Simulation summary

crystal; space group; system; functional; remark; formation energy [eV/atom]; experimental value
SrIn2As2; P63/mmc; -; PBE0; -; -0.8; -
K3NbO(PO4)2; P21/c; -; r²SCAN; -; -2.6; -
Rb2ZrI6; Fm-3m; -; PET-OMat-S (machine-learned potential); -; -1.3; -
La2V2N3; C2/m; -; r²SCAN; -; -1.3; -
LaHfSbO6; P2/c; -; r2SCAN+rVV10; -; -3.0; -
Mo3Se4S2; P3m1; -; r2SCAN+rVV10; -; -0.8; -
GeSnSeTe; P63mc; -; rev-vdW-DF2; -; -0.1; -
RhCuCd2Sb2; I-42d; -; r2SCAN+rVV10; -; -0.2; -
Pt2SbAs; P3m1; -; r²SCAN; -; -0.4; -
Hf2VSe6; C2/m; -; rev-vdW-DF2; -; -1.1; -
CaPd6Sn4; P-6m2; -; r2SCAN+rVV10; -; -0.6; -
Pd3Zn7; C2/m; -; r²SCAN; -; -0.4; -
La2TiCo16; R3m; -; r²SCAN; -; 0.0; -
Zr2WN3; Immm; -; r²SCAN; -; -1.3; -
PdNi2AgIn2; Cmmm; -; PET-OMat-S (machine-learned potential); -; -0.1; -
PdAgSn4; P4/mmm; -; PBEsol; -; -0.2; -
CsGeSbBr6; P312; -; MACE-MPA-0 (machine-learned potential); -; -1.1; -
Au5ZnAl2; C2/c; -; r²SCAN; -; -0.2; -
cubic SrF2; Fm-3m; based on the r2SCAN crystal structure; RPA; -; -4.2; formation enthalpy = -1216.3 kJ/mol (298 K)
Ca4AsS2Cl; I4/mmm; -; vdW-DF; -; -2.2; -
Sc2HCl3; C2/m; -; r2SCAN+rVV10; -; -1.9; -
MnFePt2Ni8; C2/m; -; r2SCAN+rVV10; -; -0.2; -
AuBiF4; I41/amd; -; r2SCAN+D4; -; -1.8; -
BaAgPuS3; Cmcm; -; r2SCAN+rVV10; -; -1.8; -
Ti3Co2Ga3; P-62m; -; r2SCAN+rVV10; -; -0.5; -
SrCuAgGe2; I-4m2; -; r²SCAN; -; -0.3; -
Rb2CaCrCl6; I4/mmm; -; r2SCAN+U+rVV10; -; -2.1; -
TiCo; Pm-3m; -; MACE-MPA-0 (machine-learned potential); -; -0.4; formation enthalpy = -82.6 kJ/mol (298 K, direct synthesis calorimetry)
CuZnCoFeS4; I-4; -; r2SCAN+rVV10; -; -0.6; -
Sm3MgAlS7; P63; -; HSE06; -; -2.0; -
Ca5Al5Bi; P-6m2; -; r²SCAN; -; -0.5; -
Ag4Ga4SeSTe6; Pm; -; BEEF-vdW; doubtful: it includes the strain energy of another functional's geometry; -0.1; -